DFT results

When Cu2ReCl6 (space group #148) is calculated with r²SCAN+rVV10 shifted to the HSE06 gap, the calculated onset energy in excess of the band gap Eg is 0.16 eV, the threshold energy for direct absorption of 10 per micrometer is 2.42 eV, the absorption coefficient at 589 nm from direct transitions is 0.00 per μm and the η_max of an ideal 0.5 μm thick solar cell (direct transitions only) is 15.2 %.
When monoclinic HfSe3(101)/cubic AlAs(100) is calculated with r²SCAN+rVV10, the W_sep is 0.948 J/m², the minimum distance across the interface d_min is 2.43 Å and the interface dipole potential is -0.700 eV.
We ran PET-OMAD-S+D3(BJ) (machine-learned potential) on NbF5 (space group P4/n) (at 3 GPa) and found that its mean atomic volume is 12.2 Å³/atom. In the lab, NbF5 (C2/m) at ambient pressure shows a volume of 14.72 Å³/atom (diffraction).
We ran r²SCAN+rVV10 on SrCoP (space group #129) and found that its DOS at EF is 0.41 per eV per atom.
We ran PET-MAD-S 1.6 (machine-learned potential) on TaNbCSn (space group #164) and found that its bulk modulus K is 133 GPa.
We ran HSE06 on GdPSeS3 (space group P-1) and found that its calculated band-gap energy is 2.71 eV.
When La4Ag3Li (space group #25) is calculated with HSE06, the mean density of states in a window of roughly ±0.2 eV centred on EF is 0.736 states/eV per atom.
When SrIrIn3 (space group Imma) is calculated with r2SCAN, the strontium 4d density of states at the Fermi energy per eV per strontium atom is 0.25, the iridium 5d density of states at the Fermi energy per eV per iridium atom is 0.46, the indium 5s density of states at the Fermi energy per eV per indium atom is 0.019 and the indium 5p density of states at the Fermi energy per eV per indium atom is 0.24.
We ran PBEsol on perovskite-type YRh3B and found that its mean density of states in a window of roughly ±0.2 eV centred on EF is 0.685 states/eV per atom.
When the (110) facet of Cu2MgSiTe4 (space group #121) (terminated by Te over 2 Cu and, on the other side, terminated by MgSiTe2 over Te) is calculated with r²SCAN+rVV10, the average surface energy is 0.62 J/m² and the mean tensile surface stress τ (in-plane average) is 0.6 N/m.
When CaCu2Ga3 (space group #191) is calculated with r2SCAN, the CIE 1976 lightness is 81, the a* (CIELAB colour) is 9, the b* is 4 and the C*ab is 10.
When PdTe6Br2 (space group #2) is calculated with r²SCAN+rVV10, the mean atomic volume is 30.4 Å³/atom.
When ZrGeO4 (space group I41/a) (+1.6% biaxial strain in the (100) plane) is calculated with HSE06, the calculated band-gap energy is 5.65 eV.
When Zn3SeS2 (space group #9) is calculated with r2SCAN, the E_above_hull is 6 meV/atom, the cohesive energy of the solid is 3.07 eV atom⁻¹ and the volumetric mass density is 4.56 g/cm^3.
When Ga2TeSe2 (space group #109) is calculated with r2SCAN, the ordinary refractive index is 2.568 and the index of refraction for c-polarized light is 2.478.
We ran r2SCAN on Pb2IF3 (space group #63) and found that its average electron effective mass is 0.47 m_0.